{"compound": "rock-salt strontium selenide", "space_group": "Fm-3m", "system": "-1.6% uniaxial strain along [110]", "method": "revPBE", "calculated energy band gap [eV]": 2.32, "experiment": "unstrained SrSe (NaCl structure, Fm-3m): band gap 3.81 eV (2 K, indirect, X-Gamma)"}
{"compound": "Ca(SCN)2", "space_group": "P-421m", "method": "DFT-HSE06", "calculated energy band gap [eV]": 4.29}
{"compound": "TiMnFe", "space_group": "Cmcm", "method": "DFT-r2SCAN", "calculated energy band gap [eV]": 0.00}
{"compound": "MnRb₂F₅", "space_group": "P4/mmm", "method": "r2SCAN+U", "calculated energy band gap [eV]": 2.30}
{"compound": "Fe4Co2NiIr", "space_group": "P4mm", "method": "DFT-r2SCAN", "calculated energy band gap [eV]": 0.00}
{"compound": "mercury telluride (HgTe)", "space_group": "F-43m", "method": "DFT-HSE06", "calculated energy band gap [eV]": 0.00, "experiment": "band gap 0.0 eV (zincblende, 298 K, zero-gap, direct)"}
{"compound": "fcc lanthanum trihydride", "method": "DFT-r2SCAN", "calculated energy band gap [eV]": 0.15, "experiment": "optical gap 1.87 eV"}
{"compound": "Li2O", "space_group": "Fm-3m", "system": "at 8 GPa", "method": "GW (G0W0@PBE)", "calculated energy band gap [eV]": 7.65, "experiment": "Li2O (Fm-3m) at ambient pressure: band gap 8.0 eV"}
{"compound": "AlGaInN₃", "space_group": "P3m1", "system": "-2.4% biaxial strain in the (0001) plane, other dimensions held", "method": "HSE06@PBE", "calculated energy band gap [eV]": 2.01}
{"compound": "rock-salt calcium sulfide", "system": "at 4 GPa", "method": "DFT-PBE", "calculated energy band gap [eV]": 2.24, "experiment": "CaS (Fm-3m) at ambient pressure: band gap 4.4 eV"}
{"compound": "Mn2SbO6", "space_group": "P42/mnm", "method": "r2SCAN+rVV10", "calculated energy band gap [eV]": 0.00}
{"compound": "CuSr₂O₂Br", "space_group": "R-3m", "method": "DD-r2SCANH with spin-orbit coupling", "calculated energy band gap [eV]": 5.25}
{"compound": "AlInS₃", "space_group": "Cc", "method": "HSE06+D3", "calculated energy band gap [eV]": 2.97}
{"compound": "platinum(II) iodide (PtI₂)", "space_group": "P4₁2₁2", "method": "DFT-HSE06", "calculated energy band gap [eV]": 1.61}
{"compound": "HfZrC", "space_group": "R3m", "method": "DFT-r2SCAN", "calculated energy band gap [eV]": 0.00}
{"compound": "Ni₂TiCaSb₂", "space_group": "P-4m2", "method": "DFT-PBE", "calculated energy band gap [eV]": 0.44}